Calculated properties

NdMgAl44Si14 (space group P4/m) by r²SCAN → volume 15.9 Å³ per atom
WSn3Se8 (space group P2/m) by r2SCAN+rVV10 → volume 25.4 Å³ per atom
Lu2TiTa2Si4 (space group P2_1) by r²SCAN → volume 17.1 Å³ per atom
Fe2CoMn2Ni (space group P4mm) by r²SCAN → volume 12.5 Å³ per atom
Ca3Pd2Au (space group P4/mmm) by r²SCAN → volume 22.2 Å³ per atom
Co4Ni5 (space group I4/mmm) by GGA-PBEsol → volume 10.4 Å³ per atom
PtC2O4N3H8Cl2 (space group P-1) by r2SCAN+rVV10 → volume 11.1 Å³ per atom [experimental value: volume = 10.68 Å³/atom (293 K, diffraction)]
cotunnite-type MgH2 by MACE-MPA-0 (machine-learned potential) → volume 8.3 Å³ per atom [experimental value: MgH2 (P42/mnm): volume = 10.27 Å³/atom (diffraction)]
Y2AgP2O (space group C2/m) by r²SCAN → volume 18.7 Å³ per atom
Ba3SrMg2Si4O14 (space group Cm) by PET-OMAD-S (machine-learned potential) → volume 14.8 Å³ per atom
BaAgZnIn (space group R3m) by PET-OMAD-S (machine-learned potential) → volume 27.3 Å³ per atom
PtSnSe (space group P213) by r2SCAN+rVV10 → volume 20.8 Å³ per atom